DFT results

DFT (PBEsol) run on trigonal CsNiRhCl6 (P-31m), shear strain of +4.5% between the [11-20] and [1-100] directions finished: mean distance to the nearest neighbour = 2.422 Å, shortest distance from Ni to its first shell of neighbours = 2.302 Å, longest distance from Ni to its first shell of neighbours = 2.364 Å
DFT (r2SCAN) run on Ba2Au3Sn4Bi (P-4m2) finished: reflectance (450 nm) = 56 %, reflectance (550 nm) = 57 %, reflectance (633 nm) = 59 %, reflectance (650 nm) = 59 %
HSE06+D3(BJ) run on C3H9In (P42/n), at 3 GPa finished: volume = 8.2 Å³/atom; vs measured: C3H9In (P42/n) at ambient pressure: volume 10.27 Å³/atom (100 K, diffraction)
DFT (r2SCAN) run on rhombohedral Ba2PdPt3 (R-3m) finished: electrons per atom (filled shells, Ba 5p) = 5.9, band centre from the Fermi level (filled shells, Ba 5p) = -13.81 eV, electrons per atom (filled shells, Pd 4d) = 9.5, band centre from the Fermi level (filled shells, Pd 4d) = -2.86 eV, electrons per atom (filled shells, Pt 5d) = 9.2, band centre from the Fermi level (filled shells, Pt 5d) = -3.03 eV
r²SCAN+rVV10 run on monoclinic C4H3KN2O4 (C2/c), (001) face, terminated by O over K, from the bulk band edges finished: surface ionization energy = 5.82 eV
r²SCAN+SOC run on Bi3ScSe6 (P21/m) (remark: The undoped crystal's own electrons and holes change the coefficient by 10 μV/K or more up to 10¹⁹ per cm³ at 600 K and up to 10²⁰ at 900 K, and the second set's often at heavier doping and lower temperature too. Those values, of which some even have their sign reversed, hang on the gap, and on giving electrons and holes the same relaxation time. r2SCAN usually makes a gap too narrow. HSE06 gives these bands a gap of 0.56 eV) finished: undoped Seebeck coefficient (300 K) = -222 μV/K, undoped Seebeck coefficient (600 K) = -142 μV/K, undoped Seebeck coefficient (900 K) = -103 μV/K
hybrid DFT (HSE06) run on monoclinic DyP5 (P2_1/m), (010) face, terminated by DyP over P, from the bulk band edges (remark: 4f levels left out) finished: surface electron affinity = 4.00 eV
hybrid DFT (HSE06) run on rhombohedral InSc2Al4N7 (R3m), +2% equibiaxial strain in (0001), other strain components zero finished: calculated band gap = 2.64 eV